Calculated properties

When TbMn2Ge2 in I4/mmm is calculated with r²SCAN, the electric field gradient Vzz at Mn is 0.14 ×10²¹ V/m², the manganese electric field gradient (EFG) asymmetry parameter is 0.98, the magnitude of CQ(Mn) is 1.10 MHz, the highest nuclear quadrupole resonance frequency of manganese is 0.292 MHz, the electric field gradient Vzz at Ge is 9.32 ×10²¹ V/m² and the germanium electric field gradient (EFG) asymmetry parameter is 0.00.
We ran r²SCAN on NiIrCu2 in P4mm and found that its V/N is 12.1 A^3/atom.
We ran r²SCAN on Rb2Gd4Cu4S9 in C2/m and found that its Weiss temperature is -16 K.
We ran HSE06 on TiZr3S6Se2 in R-3m and found that its absorption edge at α = 10 μm⁻¹ is 2.010 eV, its reflectivity at 589 nm is 36.89 %, its RI at 589 nm is 3.989, its k at 589 nm is 0.628, its RI at 193 nm is 1.890 and its k at 193 nm is 2.091.
When SrY3Si4 in P-1 is calculated with r2SCAN+rVV10, the D_calc is 4.25 g cm⁻³, the energy relative to competing phases is 69 meV per atom, the energy of cohesion is 5.05 eV atom⁻¹ and the DOS at the Fermi level is 0.46 per eV per atom.
When LiBaGdS3 in Cmcm is calculated with r²SCAN, the Ba 5p PDOS per atom integrated over occupied states is 6.0, the Ba 5p-band center vs. VBM (occupied states) is -11.98 eV, the Gd 5d PDOS per atom integrated over occupied states is 1.9, the Gd 4f PDOS per atom integrated over occupied states is 7.1, the Gd 4f-band center vs. VBM (occupied states) is -3.80 eV and the S 3p PDOS per atom integrated over occupied states is 5.1.
When TaSi2 (10-11) [P6422]/Ca2Ge (001) [Pnma] is calculated with r2SCAN+rVV10 (remark: this method failed a lab check: work of separation), the work of separation per unit area is 1.95 J m⁻².
When fluorine incorporated on the oxygen sublattice in Li2O2 in C2/m (μi fixed by the host's decomposition phases) is calculated with r2SCAN with HSE06 band edges (remark: further charges may be stable), the defect formation energy of the 0 charge state for EF at the valence band edge is 0.62 eV and the defect formation energy of the -1 charge state for EF at the valence band edge is 3.21 eV.
We ran r2SCAN0 on ScIn3Se6 in R3m and found that its computed lowest direct bandgap is 2.264 eV.
When Si on C's site next to interstitial C in 4H-SiC in P63mc is calculated with HSE06, the binding energy Eb ((Si_C–C_i)^0 formed from Si_C^0 + C_i^0, positive if bound) is 1.31 eV.
We ran r²SCAN on CsRbK4I6 in C2/m and found that its E_f is -1.83 eV atom⁻¹.
We ran r²SCAN on Pt7SnGe2 in I4/mmm and found that its σ_abs/V for a small spherical nanoparticle in water at λ = 400–700 nm is 14 μm²/μm³ and its σ_abs/V for a small spherical nanoparticle in water at λ = 700–1350 nm is 4.3 μm²/μm³.
We ran r²SCAN on Ti5Fe4Ir in P4/mmm and found that its real permittivity ε′ at 633 nm is 3.9 and its imaginary dielectric function ε2(633 nm) is 22.
We ran r²SCAN on Ti5NbZn2 in I4/mmm and found that its average atomic basin volume of titanium from Bader analysis is 13.4 Å^3, its average atomic basin volume of niobium from Bader analysis is 24.8 Å^3 and its average atomic basin volume of zinc from Bader analysis is 20.0 Å^3.
When GeP4S7 in P-3m1 is calculated with HSE06, the computed band gap is 0.53 eV.
We ran the Bethe-Salpeter equation for an X-ray absorption spectrum (on r2SCAN's bands) on InVO4 in Cmcm (remark: at one of O's 2 sites) and found that its σ_abs at the first O K-edge XAS peak (BSE) is 2.61 Mb.
When TiTaCAs in P-3m1 is calculated with r²SCAN, the magnitude of CQ(Ta) is 182 MHz, the highest nuclear quadrupole resonance frequency of tantalum is 39.0 MHz, the electric field gradient Vzz at As is -4.60 ×10²¹ V/m², the arsenic electric field gradient (EFG) asymmetry parameter is 0.00, the magnitude of CQ(As) is 34.6 MHz and the highest nuclear quadrupole resonance frequency of arsenic is 17.3 MHz.
We ran r²SCAN on CaMgZn in Cmcm and found that its maximum ρλ over the transport axes is 14.0 ×10⁻¹⁶ Ω m².
We ran PET-OMAD-S (machine-learned potential) on BaRh3Pb2 in P6/mmm and found that its elastic constant C44 is 57.28 GPa, its ν (Hill average) is 0.285, its longitudinal wave velocity of the polycrystalline aggregate is 3.923 km/s, its transverse sound velocity vt of the polycrystalline aggregate is 2.151 km/s and its ΘD (elastic) is 255.7 K.
When HfNi2Ga5 in I4/mmm is calculated with r²SCAN, the modulus of elasticity in shear is 71.1 GPa, the elastic modulus (E) is 181 GPa, the transverse contraction ratio is 0.27, the D_calc is 9.34 g cm⁻³, the bulk modulus is 130 GPa and the universal anisotropy index A^U is 0.05.
When Ba(AsF6)2 in P-1 is calculated with r2SCAN with spin–orbit coupling, the spin splitting ΔEVB is 0.00 meV, the coefficient α of the SOC-induced valence-band spin splitting is 0.00 eV Å, the spin-splitting energy ΔE (CB) is 0.00 meV and the conduction-band spin-splitting constant α is 0.00 eV Å.
We ran r²SCAN on K2TiO2S in C2/c and found that its magnitude of CQ(Ti) is 38.2 MHz, its highest nuclear quadrupole resonance frequency of titanium is 8.04 MHz, its electric field gradient Vzz at O is 1.13 ×10²¹ V/m², its oxygen electric field gradient (EFG) asymmetry parameter is 0.35, its magnitude of CQ(O) is 0.702 MHz and its highest nuclear quadrupole resonance frequency of oxygen is 0.206 MHz.
We ran PBEsol on TiNbAl in P63/mmc and found that its density of states within about 0.2 eV of the Fermi energy is 0.463 states/eV per atom, its arithmetic mean of the Voigt and Reuss shear moduli is 81.40 GPa, its Young's modulus E in the Hill approximation is 206.2 GPa, its elastic constant C11 is 267.8 GPa, its elastic constant C12 is 109.4 GPa and its elastic constant C13 is 63.94 GPa.
We ran PBE0 on manganese incorporated on the silver sublattice (site 2 of 4) in Ag4HgGe2S7 in Cc (substituted fraction x = 1/8) and found that its computed occupied-unoccupied gap is 1.010 eV, its total spin moment ms of the cell is 4 μ_B and its maximum spin magnetic moment on a single atom is 4.399 μ_B.
We ran r²SCAN on Sc2In(AsO4)3 in Imma and found that its E_f is -2.17 eV atom⁻¹.
We ran r²SCAN on NiPdGe2 in Pmn21 and found that its R at λ = 450 nm is 52 %, its R at λ = 550 nm is 57 %, its R at λ = 633 nm is 56 % and its R at λ = 650 nm is 55 %.
When a (010)-oriented surface of ZnGeAsP in Cc (terminated by ZnGeAsP over ZnGeAsP, from the bulk band edges) is calculated with r²SCAN, the valence band maximum below the vacuum level is 5.21 eV.
When Ca3AlN3 in Cmcm is calculated with r²SCAN, the Al 3p PDOS per atom integrated over occupied states is 1.2, the Al 3p-band center vs. VBM (occupied states) is -2.49 eV, the N 2p PDOS per atom integrated over occupied states is 4.7 and the N 2p-band center vs. VBM (occupied states) is -1.63 eV.
We ran r2SCAN+U+rVV10 on FeOCl in Pmmn and found that its bulk elastic modulus is 44 GPa. When it is measured, the bulk modulus is 45 GPa (FeOCl type, 6 K, XRD equation of state).
We ran PET-MAD-S 1.6 (machine-learned potential) on Sc2Sn in P4/nmm and found that its arithmetic mean of the Voigt and Reuss shear moduli is 43.01 GPa, its Young's modulus E in the Hill approximation is 106.5 GPa, its elastic constant C11 is 104.8 GPa, its elastic constant C12 is 52.61 GPa, its elastic constant C13 is 36.50 GPa and its elastic constant C33 is 151.9 GPa.
We ran r²SCAN on a (111)-oriented surface of HoCu4Cd in F-43m (terminated by half a layer of Cd over Cu) and found that its WF is 4.18 eV.
We ran PBEsol on Mg2Hg5S7 in R3m (remark: doubtful: the gap is so narrow that the bands may be crossed or inverted) and found that its computed lowest direct bandgap is 0.060 eV.